DFT results

Sc4GaN2S (P-6m2, no. 187) by DFT-r2SCAN -> unscreened plasma energy of free electrons 3.43 eV, least unscreened plasma energy over polarisations 1.12 eV, lowest plasmon 7.59 eV, sunlight absorbed by an opaque piece 54 %, daylight through a 10 nm film 37 %, width of hyperbolic range 0.00 eV
(100)-oriented Ta5Au surface (Cmmm, no. 65), film thickness 6.9 Å by DFT-HSE06 -> work function 4.23 eV
In3AlSb4 (P-43m, no. 215), vacancy on the aluminum sublattice (V_{Al}) by r²SCAN+rVV10 with HSE06 band edges -> emission width at 300 K (electron capture at charge -2) 0.17 eV
hexagonal ZnO(10-10) with an orthorhombic TiSi(210) overlayer by r²SCAN+rVV10 (remark: this method failed a lab check: work of separation) -> work of separation 1.85 J/m²
CsKCdH4 (Cmcm) by DFT-r2SCAN -> electron density of states mass 0.62 m_e, effective density of conduction states at 300 K 1.2e+19 per cm³, distance to the next conduction band 1.01 eV, hole mass 1.1 m_e, hole density of states mass 1.5 m_e, effective density of valence states at 300 K 4.4e+19 per cm³
Ca5Al2Sb6 (Pbam), holes by r²SCAN + spin-orbit coupling (remark: The undoped crystal's own electrons and holes change the coefficient by 10 μV/K or more up to 10¹⁹ per cm³ at 600 K and up to 10²⁰ at 900 K, and the second set's often at heavier doping and lower temperature too. Those values hang on the gap, and on giving electrons and holes the same relaxation time. r2SCAN usually makes a gap too narrow. HSE06 gives these bands a gap of 0.55 eV) -> Seebeck coefficient at 900 K (doping 1e+18 per cm³) 39 μV/K, Seebeck coefficient at 900 K (doping 1e+19 per cm³) 103 μV/K, Seebeck coefficient at 900 K (doping 1e+20 per cm³) 205 μV/K, Seebeck coefficient at 900 K (doping 1e+21 per cm³) 43 μV/K
Rb2HgPaCl6 (R3, no. 146) by r²SCAN+rVV10 -> sizes of spin moments (with spin-orbit coupling, Pa) 0.86 μB, net spin moment (with spin-orbit coupling) 0.93 μB per formula unit
Ba2FeWO6 (Fm-3m) by DFT-r2SCAN -> largest atomic moment 3.65 μB, magnetisation 0.35 T, size of the spin polarisation at Fermi level 100 %; vs expt.: Ba2FeWO6 (I4/m): ordered moment = 3.49 μB (for Fe, 10 K, neutron powder diffraction)
Ni3IrGe4 (Pm, no. 6) by DFT-r2SCAN -> mean Bader basin volume (Ni) 11.9 Å³, mean Bader basin volume (Ir) 18.5 Å³, mean Bader basin volume (Ge) 14.3 Å³
Si64C20H8N8 glass (2.580 g/cm3) by r²SCAN+rVV10 (remark: a learned potential made the glass) -> pressure -0.8 GPa
xenotime-type holmium arsenate, at 300 kelvin by DFT-r2SCAN -> frequency below which heat is carried (50%) 65 cm-1, frequency below which heat is carried (90%) 159 cm-1
Ba2InTiS5 (Cmc21, no. 36) by r²SCAN+rVV10 -> magnon bandwidth 79 meV
ScMg2In (Amm2, no. 38) by DFT-r2SCAN -> width of hyperbolic range 0.00 eV, mean interband ε2 from 800 to 2500 nm 36
Ge13SiC2 (Cm), -3% uniaxial strain along [001], other dimensions held by DFT-r2SCAN -> energy relative to the unstrained cell 9.890 meV/atom, uniaxial stress, positive in tension -5.591 GPa
La5Zn4Ge (P4/mmm, no. 123) by DFT-r2SCAN -> interband ε2 (3 eV) 10, interband ε2 (5 eV) 6.3
Ta3C2As (P63/mmc) by DFT-r2SCAN -> states at Fermi level with spin-orbit coupling 0.44 per eV per atom